Computed values

PBEsol, quasi-harmonic to first order, at constant pressure, with the electrons' part, if any run on TiCoB (Cmcm) finished: heat capacity at constant pressure at 300 K by PBEsol = 59.4 J/(mol K)
PBEsol, quasi-harmonic to first order, at constant pressure, with the electrons' part, if any run on YThB5 (P21/c) finished: heat capacity at constant pressure at 300 K by PBEsol = 116.2 J/(mol K)
PBEsol, quasi-harmonic to first order, at constant pressure, with the electrons' part, if any run on Ti15Mn8Co8Ga intermetallic (F-43m) finished: heat capacity at constant pressure at 300 K by PBEsol = 736 J/(mol K)
PBEsol, quasi-harmonic to first order, at constant pressure, with the electrons' part, if any run on tungsten manganese aluminum silicide WMn3Al4Si4 (P4/nmm) finished: heat capacity at constant pressure at 300 K by PBEsol = 257 J/(mol K)
PBEsol, quasi-harmonic to first order, at constant pressure, with the electrons' part, if any run on beta1-NiZn (P4/mmm) finished: heat capacity at constant pressure at 300 K by PBEsol = 48.2 J/(mol K)
PBEsol, quasi-harmonic to first order, at constant pressure, with the electrons' part, if any run on O4SbSc (Cmmm) finished: heat capacity at constant pressure at 300 K by PBEsol = 112.8 J/(mol K)
PBEsol, quasi-harmonic to first order, at constant pressure, with the electrons' part, if any run on LiTiO2 (I41/amd) finished: heat capacity at constant pressure at 300 K by PBEsol = 77.6 J/(mol K)
PBEsol, quasi-harmonic to first order, at constant pressure, with the electrons' part, if any run on spinel zinc gallate (ZnGa2O4) (Fd-3m) finished: heat capacity at constant pressure at 300 K by PBEsol = 135.1 J/(mol K)
PBEsol, quasi-harmonic to first order, at constant pressure, with the electrons' part, if any run on Ni6Al2B (Fm-3m) finished: heat capacity at constant pressure at 300 K by PBEsol = 198.0 J/(mol K)
PBEsol, quasi-harmonic to first order, at constant pressure, with the electrons' part, if any run on zinc silicate phase II (Zn2SiO4) finished: heat capacity at constant pressure at 300 K by PBEsol = 125.3 J/(mol K); vs experiment: Zn2SiO4 (R-3): heat capacity = 123.3 J/(mol K) (298.15 K, evaluated compilation)
PBEsol, quasi-harmonic to first order, at constant pressure, with the electrons' part, if any run on VMnGa5 intermetallic (Cmmm) finished: heat capacity at constant pressure at 300 K by PBEsol = 170.1 J/(mol K)
PBEsol, quasi-harmonic to first order, at constant pressure, with the electrons' part, if any run on Ti4N3 (Pm-3m) finished: heat capacity at constant pressure at 300 K by PBEsol = 140.7 J/(mol K)